Computed values

Compound, Symmetry, experimental value, Method, Result
Nb3W3Mo2, Immm, -, r2SCAN meta-GGA, energy above the convex hull 15 meV/atom; cohesive energy 6.89 eV per atom; density of states at the Fermi energy 0.46 per eV per atom; bare Sommerfeld coefficient 8.64 mJ/(mol K²); theoretical density 12.88 g cm⁻³; heat of formation with spin-orbit effects included -0.075 eV per atom
hexagonal PdBi intermetallic, P63/mmc, "density 11.88 g/cm³ (sobolevskite, X-ray density); PdBi (P21): Sommerfeld coefficient 4.42 mJ/(mol K²) (below 5 K, from the heat capacity, on a single crystal)", r2SCAN meta-GGA, energy above the convex hull 0.0 meV/atom; cohesive energy 3.49 eV per atom; density of states at the Fermi energy 0.42 per eV per atom; bare Sommerfeld coefficient 1.98 mJ/(mol K²); theoretical density 11.57 g cm⁻³; heat of formation with spin-orbit effects included -0.243 eV per atom
NbPtAu, Cmcm, -, r2SCAN meta-GGA, energy above the convex hull 15 meV/atom; cohesive energy 5.65 eV per atom; density of states at the Fermi energy 0.60 per eV per atom; bare Sommerfeld coefficient 4.23 mJ/(mol K²); theoretical density 16.29 g cm⁻³; heat of formation with spin-orbit effects included -0.479 eV per atom
hexagonal Zr3RhGa3Ge2 (zirconium rhodium gallium germanide), P-62m, -, r2SCAN meta-GGA, energy above the convex hull 101 meV/atom; cohesive energy 4.99 eV per atom; density of states at the Fermi energy 0.58 per eV per atom; bare Sommerfeld coefficient 12.24 mJ/(mol K²); theoretical density 7.83 g cm⁻³
Co17Ni12, I-43m, -, r2SCAN meta-GGA, energy above the convex hull 100 meV/atom; cohesive energy 4.62 eV per atom; density of states at the Fermi energy 0.87 per eV per atom; bare Sommerfeld coefficient 59.7 mJ/(mol K²); theoretical density 9.01 g cm⁻³
orthorhombic NiCu2Al6 intermetallic, Immm, -, r2SCAN meta-GGA, energy above the convex hull 23 meV/atom; cohesive energy 4.08 eV per atom; density of states at the Fermi energy 0.33 per eV per atom; bare Sommerfeld coefficient 6.93 mJ/(mol K²); theoretical density 4.14 g cm⁻³
hexagonal ScCoSb (scandium cobalt antimonide), P-62m, -, r2SCAN meta-GGA, energy above the convex hull 149 meV/atom; cohesive energy 4.36 eV per atom; density of states at the Fermi energy 0.18 per eV per atom; bare Sommerfeld coefficient 1.26 mJ/(mol K²); theoretical density 6.97 g cm⁻³; heat of formation with spin-orbit effects included -0.596 eV per atom
orthorhombic La6AlGe2 (lanthanum aluminum germanide), Immm, -, r2SCAN meta-GGA, energy above the convex hull 59 meV/atom; cohesive energy 4.44 eV per atom; density of states at the Fermi energy 0.62 per eV per atom; bare Sommerfeld coefficient 13.23 mJ/(mol K²); theoretical density 5.94 g cm⁻³
monoclinic CoNb2Se4S2, C2/m, -, r²SCAN+rVV10, energy above the convex hull 76 meV/atom; cohesive energy 4.75 eV per atom; density of states at the Fermi energy 0.11 per eV per atom; bare Sommerfeld coefficient 2.43 mJ/(mol K²); theoretical density 5.57 g cm⁻³
monoclinic Ba3Al2Sb4 (barium aluminum antimonide), C2/m, -, r²SCAN+rVV10, energy above the convex hull 43 meV/atom; cohesive energy 3.72 eV per atom; density of states at the Fermi energy 0.04 per eV per atom; bare Sommerfeld coefficient 0.81 mJ/(mol K²); theoretical density 5.05 g cm⁻³; heat of formation with spin-orbit effects included -0.908 eV per atom
tetragonal Sr2Pd4Zn3In intermetallic, P-4m2, -, r2SCAN meta-GGA, energy above the convex hull 44 meV/atom; cohesive energy 3.29 eV per atom; density of states at the Fermi energy 0.38 per eV per atom; bare Sommerfeld coefficient 8.9 mJ/(mol K²); theoretical density 7.41 g cm⁻³
Pt4CuGa, C2/m, -, r2SCAN meta-GGA, energy above the convex hull 30 meV/atom; cohesive energy 5.26 eV per atom; density of states at the Fermi energy 0.44 per eV per atom; bare Sommerfeld coefficient 6.24 mJ/(mol K²); theoretical density 17.59 g cm⁻³; heat of formation with spin-orbit effects included -0.327 eV per atom